r2SCAN predicts that AlB2-type B₂Lu has a phonon resistivity ρph perpendicular to c at T = 300 K of 10.14 micro-ohm cm, a c-axis electron-phonon resistivity at 300 K of 10.39 micro-ohm cm, an electron-phonon coupling strength λ of 0.371 and a mean free path le of conduction electrons at 300 K of 11.95 nm.
PBEsol gives fcc Ca [No. 225] (+4.5% [001]/[110] shear strain) a mean density of states in a window of roughly ±0.2 eV centred on EF of 1.209 states/eV per atom, a direction-averaged ωp of 3.921 eV, a ⟨ρλ⟩ (orientational average) of 14.06 10⁻¹⁶ Ω m², a strain energy per atom of 3.590 meV atom⁻¹ and a tangential stress of 0.683 GPa.
Experiment gives Ti (P63/mmc) a plasma energy of 2.52 eV (Drude fit by eye to infrared optical constants). PBE predicts that alpha-Ti [P63/mmc] has a mean density of states in a window of roughly ±0.2 eV centred on EF of 1.100 states/eV per atom, a mean Fermi velocity ⟨vF⟩ of 2.550 10⁵ m/s, a direction-averaged ωp of 3.812 eV, an intraband plasma frequency ωp (E ∥ ab) of 3.780 eV, a Drude plasma frequency for light polarized along c of 3.877 eV and a ⟨ρλ⟩ (orientational average) of 11.70 10⁻¹⁶ Ω m².
r2SCAN gives Pt2CuGa4 [P4/mmm] a magnetic moment of 0.0 μB per atom.
r2SCAN predicts that B₃N₃P₄Se₂ [No. 143] has an E_form of -0.7 eV/atom.
As measured, CMgO3 (R-3c) has a thermal conductivity of 5.83 W/(m K) (magnesite, polycrystal, 298 K), a thermal conductivity of 5.84 W/(m K) (magnesite, 293 K) and a thermal conductivity of 5.82 W/(m K) (magnesite, 298 K, natural). PBEsol predicts that calcite-type CMgO₃ has a lowest q = 0 optical phonon frequency ν_opt (minus sign if imaginary) of 213.2 cm⁻¹, a directionally averaged lattice thermal conductivity κL at 300 K of 15.83 W m-1 K-1, a phonon thermal conductivity perpendicular to the c-axis at 300 K of 15.81 W m-1 K-1, a κL,c(300 K) of 15.86 W m-1 K-1 and a directionally averaged lattice thermal conductivity at 300 K without isotope scattering of 16.16 W m-1 K-1.
r²SCANh gives Ba₄O₁₂Ti₃Zr [No. 160] a crystal density of 6.05 g/cm3 and a signed distance to the hull of all other phases (positive above) of 0 meV atom⁻¹.
r²SCAN+rVV10, from the Fermi surface predicts that Br₂Co₂KSe₂ [No. 71] has an average plasma frequency of 2.36 eV.
In the lab, AuITe (P21/c) shows an optical gap of 0.9 eV (approximate value, spectral reflectance). HSE06 gives AuITe [No. 14] a calculated energy gap of 1.4 eV.
PBEsol, quasi-harmonic to first order predicts that Ga₄HoNa [No. 187] has a mean linear thermal expansivity at 300 K calculated with the PBEsol functional of 18.0 ppm/K, a mode-averaged Grüneisen parameter at 300 K calculated with the PBEsol functional of 1.52 and an αV BT (300 K, PBEsol) of 3.13 MPa/K.
r²SCAN+rVV10 predicts that Cs2SnI4 [I4/mmm] has a magnetic moment of 0.0 μB per atom.
r²SCAN+rVV10 gives half-Heusler RuSbTa a crystal density of 11.60 g/cm3 and a cohesive energy of 6.40 eV/atom.
r²SCAN+U predicts that F₆MnPb₂ [No. 44] has an E_form of -2.7 eV/atom.
PBEsol gives InGaAlN3 [P3m1] (-0.8% biaxial strain in the (0001) plane) a C33 of 374.2 GPa, a C44 of 65.06 GPa, a strain energy per atom of 2.052 meV atom⁻¹, a ⟨σ∥⟩ (tension positive) of -2.981 GPa, a Poisson's ratio (Voigt–Reuss–Hill average) of 0.299 and a polycrystalline longitudinal sound velocity of 7.066 km/s.
PBEsol gives AlBa₂GaH₂Si₂ [No. 8] (remark: doubtful) an electron effective mass of 0.27 mₑ.
HSE06 predicts that CF₂Li₄N₂ [No. 166] has a high-frequency relative permittivity of 2.22, a lowest zone-center optical phonon frequency of 118 cm⁻¹ and a highest phonon frequency at Γ with the non-analytical term correction of 2259 cm⁻¹.
LDA predicts that a F dopant on an O site (site 3 of 4) in HfO₄Zr [No. 11] (12.5% F doping) (remark: doubtful: the moment doesn't fit the electron count, so bands are partly filled on this k-mesh) has a net spin magnetic moment per cell of 0.813 Bohr magnetons and a largest on-site spin moment of 0.178 Bohr magnetons.
r²SCAN+rVV10 predicts that AuCs₂Ge₄Rb [No. 59] has a crystal density of 5.02 g/cm3 and a cohesive energy of 3.13 eV/atom.
RPBE predicts that AlGaN₂ [No. 156] (+2.4% equibiaxial strain in (0001)) has a strain energy per atom of 15.65 meV atom⁻¹ and a ⟨σ∥⟩ (tension positive) of 8.949 GPa.
PBEsol predicts that 3R-CaSi₂ has a mean density of states in a window of roughly ±0.2 eV centred on EF of 0.250 states/eV per atom, a mean Fermi velocity ⟨vF⟩ of 4.069 10⁵ m/s, a direction-averaged ωp of 2.430 eV, a Drude plasma frequency for light polarized along c of 2.904 eV, a ⟨ρλ⟩ (orientational average) of 37.82 10⁻¹⁶ Ω m² and a product of resistivity and electron mean free path in the ab plane of 39.10 10⁻¹⁶ Ω m².
revPBE predicts that Cu₂PtRh [No. 119] has a calculated energy gap of 0.0 eV.
r2SCAN predicts that CuF₆MnNa₂ [No. 14] has a crystal density of 3.84 g/cm3, a signed distance to the hull of all other phases (positive above) of 18 meV atom⁻¹ and a cohesive energy of 4.09 eV/atom.
As measured, unstrained Y (α, P63/mmc) has a resistivity of 55 μΩ cm (298 K). PBEsol gives hcp Y [P63/mmc] (+1.5% biaxial strain in the (11-20) plane) a bulk resistivity at room temperature of 55 micro-ohm cm.
When MnO4V2 (Fd-3m) is measured, the saturation moment per atom is 0.293 μB (spinel). r2SCAN gives MnO₄V₂ [No. 227] (remark: the magnetic order is undecided) a saturation magnetization of 0.46 T.